Task: give the experimental result for Cs2WBr6 (cubic, Fm-3m, 36 atoms per cell).
Answer: unit cell volume 1225 Å³

Task: give the experimental result for H9C3NCl (P-1, 28 atoms per cell, 293 K, diffraction).
Answer: unit cell volume 261.8 Å³

Q: What unit cell volume has been measured for Dy2Ru3Ge5 (P4/mnc, 40 atoms per cell, single crystal, 298 K, single-crystal XRD)?
A: 680.2 Å³.

Task: give the experimental result for PbS (galena, Fm-3m, 8 atoms per cell, synthetic, undoped).
Answer: unit cell volume 208.1 Å³